DFT results

At the DFT-HSE06 level, HgCd3Te4 (space group P-43m) shows a calculated E<sub>g</sub> (direct) of 1.12 eV. In the lab, Cd0.75Hg0.25Te (alloy, F-43m) shows an optical gap of 1.03 eV (film, electrodeposited, annealed at 300 C, optical absorption).
At the r2SCAN+U+rVV10 level, Rb<sub>2</sub>AgFeCl<sub>6</sub> (space group Fm-3m, no. 225) shows a calculated E<sub>g</sub> (direct) of 1.13 eV.
According to r2SCAN+U, Tl<sub>2</sub>ZnNp<sub>3</sub>O<sub>12</sub> (space group P-1, no. 2) has a calculated E<sub>g</sub> (direct) of 1.42 eV and a calculated SOC-corrected band gap of 0.99 eV.
At the DFT-HSE06 level, BaPt(CN)<sub>4</sub>·4H<sub>2</sub>O (space group C2/c, no. 15) shows a calculated E<sub>g</sub> (direct) of 2.02 eV, a calculated SOC-corrected band gap of 1.89 eV and a calculated E<sub>g</sub>^dir (with SOC) of 1.89 eV.
According to DFT-HSE06, CuMnVO<sub>4</sub> (space group Cmcm, no. 63) has a calculated E<sub>g</sub> (direct) of 2.52 eV.
At the DFT-HSE06 level, Rb2NaTlCl6 (space group P21/c) shows a calculated E<sub>g</sub> (direct) of 3.53 eV, a calculated SOC-corrected band gap of 3.47 eV and a calculated E<sub>g</sub>^dir (with SOC) of 3.52 eV.
According to DFT-HSE06, C<sub>13</sub>H<sub>14</sub>F<sub>3</sub>NO<sub>3</sub> (space group P2<sub>1</sub>, no. 4) has a calculated E<sub>g</sub> (direct) of 4.84 eV and a calculated SOC-corrected band gap of 4.84 eV.
According to DFT-HSE06, rubidium carbodiimide (space group C2/m, no. 12) has a calculated E<sub>g</sub> (direct) of 4.17 eV and a calculated SOC-corrected band gap of 4.17 eV.
At the DFT-HSE06 level, La<sub>7</sub>CoBr<sub>12</sub> (space group R-3, no. 148) shows a calculated E<sub>g</sub> (direct) of 0.58 eV.
At the DFT-HSE06 level, TlGeClF<sub>6</sub> (space group P1, no. 1) shows a calculated E<sub>g</sub> (direct) of 2.82 eV, a calculated SOC-corrected band gap of 2.76 eV and a calculated E<sub>g</sub>^dir (with SOC) of 2.83 eV.
At the B3LYP level, RbPSe6 (space group Pca21) (remark: it relaxed far from the starting structure) shows a calculated E<sub>g</sub> (direct) of 2.95 eV.
According to DFT-HSE06, Li<sub>2</sub>In<sub>2</sub>GeSe<sub>6</sub> (space group Cc, no. 9) (on the r2SCAN+rVV10 structure) has a calculated E<sub>g</sub> (direct) of 2.16 eV. Experimentally, it has a band gap of 2.3 eV (powder).
At the r2SCAN+U+rVV10 level, KPbFe2Br8 (space group C2/m) shows a calculated E<sub>g</sub> (direct) of 0.08 eV and a calculated SOC-corrected band gap of 0.07 eV.
At the r2SCAN+rVV10 level, SrSnF<sub>4</sub> (space group P4/nmm, no. 129) shows a calculated E<sub>g</sub> (direct) of 3.96 eV and a calculated SOC-corrected band gap of 3.66 eV.
At the DFT-HSE06 level, Rb<sub>6</sub>Cl<sub>5</sub>F (space group C2/m, no. 12) shows a calculated E<sub>g</sub> (direct) of 6.31 eV and a calculated SOC-corrected band gap of 6.28 eV.
At the DFT-HSE06 level, Ba2ZnSn (space group Fm-3m) shows a calculated E<sub>g</sub> (direct) of 0.38 eV, a calculated SOC-corrected band gap of 0.12 eV and a calculated E<sub>g</sub>^dir (with SOC) of 0.33 eV.